Computed values

Crystal, Symmetry, System, Theory, Remark, Result, observed
ScHf3Ru4, Pmmm, -, DFT-r2SCAN, -, C11 385 GPa; C12 104 GPa; C13 105 GPa; C22 324 GPa; C23 161 GPa; C33 323 GPa, -
Ga2AlPAs2, P3m1, at 8 GPa, WC, -, theoretical bandgap energy 1.0 eV, -
Nb2RuTe4(110) slab, C2/m, 7.1 Å thick layer, r2SCAN+SOC, -, theoretical bandgap energy 0.0 eV, -
LaGe, P21/m, -, BEEF-vdW, -, theoretical bandgap energy 0.0 eV, "LaGe (Pnma): band gap = 0 eV (a metal, no gap)"
NiAl (110) (Pm-3m) on Ag3Sn (100) (Pmmn), -, -, r2SCAN+rVV10, -, work per unit area to separate the interface into two free surfaces 2.07 J/m²; shortest interfacial contact distance 2.56 Å; ΔΦ (NiAl relative to Ag3Sn) 0.338 eV, -
BaMgSnS4, Fdd2, -, r2SCAN+rVV10 shifted to the HSE06 gap, -, refractive index for 589 nm light polarised parallel to the a-axis 2.24; refractive index n along [010] at λ = 589 nm 2.20; refractive index along the c axis at 589 nm 2.31, -
NaCl (100) (Fm-3m)/BaO2 (001) (I4/mmm), -, -, r2SCAN+rVV10 with HSE06 band edges, -, valence band offset E_v(NaCl) − E_v(BaO2) -1.72 eV; conduction band offset E_c(NaCl) − E_c(BaO2) 1.10 eV, -
Mn2Pd8Zn, C2/m, -, DFT-r2SCAN, -, "free-carrier plasma frequency 3.44 eV; v_F,rms 3.56 ×10⁵ m/s; bulk resistivity × electron mean free path 18.6 ×10⁻¹⁶ Ω m²; minimum unscreened plasma frequency 3.13 eV; ω_p,max 3.88 eV; product of bulk resistivity and mean free path (ρ_0λ) along the optimal axis 15.4 ×10⁻¹⁶ Ω m²", -
C13H8AgF3N2O3S2, P-1, "H vacancy, on the 2i (0.47, 0.64, 0.51) site", r2SCAN+rVV10 with HSE06 band edges, -, zero-phonon line for hole capture in charge state -1 2.34 eV; lattice relaxation energy for hole capture by the -1 charge state 0.75 eV; average phonon energy for hole capture in charge state -1 63 meV; classical barrier ΔE_b for non-radiative hole capture in the -1 charge state 0.85 eV; peak emission energy E_em for hole capture at charge -1 (if radiative) 1.60 eV; emission FWHM at room temperature for hole capture in charge state -1 0.56 eV, -
Na4PbO4, P-1, "O vacancy, site 2i at 0.01 0.69 0.62", r2SCAN with HSE06 band edges, further charges may be stable, emission FWHM at room temperature for hole capture in charge state 0 0.49 eV, -
CsGdMnS3, Cmcm, -, r2SCAN+rVV10, -, electron m* (∥ c) 1.6 m_e; m_e* along a 2.6 m_e; electron effective mass along [010] 19 m_e, -
CaScAuZn, P4mm, -, DFT-r2SCAN, "metallic, and in good metals electrons carry most of the heat", bulk-to-shear modulus ratio 1.81; speed of sound (longitudinal) 4.03 km/s; shear wave velocity 2.27 km/s; mean acoustic wave velocity 2.53 km/s; Θ_D 272 K; theoretical minimum κ_L 0.62 W/(m K), -
thortveitite (Sc2Si2O7), C2/m, holes, r2SCAN + spin-orbit coupling, -, 900 K Seebeck coefficient when doped to 1e+18 carriers per cubic centimeter 858 μV K⁻¹; 900 K Seebeck coefficient when doped to 1e+19 carriers per cubic centimeter 660 μV K⁻¹; 900 K Seebeck coefficient when doped to 1e+20 carriers per cubic centimeter 462 μV K⁻¹; 900 K Seebeck coefficient when doped to 1e+21 carriers per cubic centimeter 266 μV K⁻¹, -
La2RhPdAu, P21/m, -, DFT-r2SCAN, -, "free-carrier plasma frequency 2.95 eV; v_F,rms 3.35 ×10⁵ m/s; bulk resistivity × electron mean free path 20.9 ×10⁻¹⁶ Ω m²; minimum unscreened plasma frequency 2.64 eV; ω_p,max 3.16 eV; product of bulk resistivity and mean free path (ρ_0λ) along the optimal axis 17.5 ×10⁻¹⁶ Ω m²", -
HfVSi, I4/mmm, -, DFT-r2SCAN, -, magnitude of the V spin magnetic moment with spin-orbit coupling 0.62 Bohr magnetons, -
SrLaZn3In, P3m1, -, vdW-DF2, -, D(E) averaged from about 0.2 eV below to about 0.2 eV above E_F 0.840 states/eV per atom, -
Mg2Zr, Cmcm, -, DFT-r2SCAN, -, average volume per atom 23 Å³ per atom, -
MnZnF4, C2/c, -, DFT-HSE06, -, theoretical bandgap energy 4.1 eV, -
CdBe2Se3, Fdd2, "F dopant on a Se site, Wyckoff position 16b at (0.03, 0.42, 0.62)", r2SCAN with HSE06 band edges, further charges may be stable, zero-phonon line for hole capture in charge state -1 1.74 eV; lattice relaxation energy for hole capture by the -1 charge state 0.49 eV; average phonon energy for hole capture in charge state -1 30 meV; lower bound on the Huang–Rhys factor S for hole capture in charge state -1 16.2; classical barrier ΔE_b for non-radiative hole capture in the -1 charge state 0.78 eV; peak emission energy E_em for hole capture at charge -1 (if radiative) 1.24 eV, -
TiCoIrGe, I-4m2, -, DFT-r2SCAN, -, magnitude of the Co quadrupole coupling constant 52.3 MHz; highest-frequency Co NQR line 11.2 MHz; principal EFG component V_zz at the Ge site 4.31 ×10²¹ V/m²; asymmetry parameter of the electric field gradient at Ge 0.00; magnitude of the Ge quadrupole coupling constant 20.4 MHz; highest-frequency Ge NQR line 3.40 MHz, -
Y6Co4NiPd, I4/mmm, uniaxial [100] strain of -1.2%, HISS, -, D(E) averaged from about 0.4 eV below to about 0.4 eV above E_F 0.435 states/eV per atom; spin polarization near the Fermi level 17.17 %; highest spin magnetic moment among all atomic sites 1.616 Bohr magnetons; strain energy E_s 1.057 meV per atom; uniaxial tensile stress (negative in compression) -1.501 GPa, -
C, Fd-3m, substitutional Mg atom adjacent to a substitutional As atom, DFT-HSE06, -, transition level ε(+1/0) measured from the VBM 2.38 eV; transition level ε(+1/0) measured down from the CBM 2.92 eV; transition level ε(0/-1) measured from the VBM 3.24 eV; transition level ε(0/-1) measured down from the CBM 2.06 eV, -
NiRhAs, P4/nmm, conduction-band electrons, r2SCAN + spin-orbit coupling, "The undoped crystal's own electrons and holes change the coefficient by 10 μV/K or more up to 10²¹ per cm³ at 300 K, up to 10²¹ at 600 K and up to 10²¹ at 900 K, and the second set's often at heavier doping and lower temperature too. Those values hang on the overlap, and on giving electrons and holes the same relaxation time. r2SCAN can close a real gap. HSE06 gives these bands no gap", 300 K Seebeck coefficient when doped to 1e+18 carriers per cubic centimeter -5 μV K⁻¹; 300 K Seebeck coefficient when doped to 1e+19 carriers per cubic centimeter -5 μV K⁻¹; 300 K Seebeck coefficient when doped to 1e+20 carriers per cubic centimeter -5 μV K⁻¹; 300 K Seebeck coefficient when doped to 1e+21 carriers per cubic centimeter -5 μV K⁻¹, -
Zr4C2BiP, P-6m2, "neutral Zr vacancy, zirconium-rich environment, 2h position, fractional coordinates 1/3, 2/3, 0.18", DFT-r2SCAN, -, formation energy without structural relaxation 4.23 eV; Δμ_tot 0.0 Bohr magnetons, -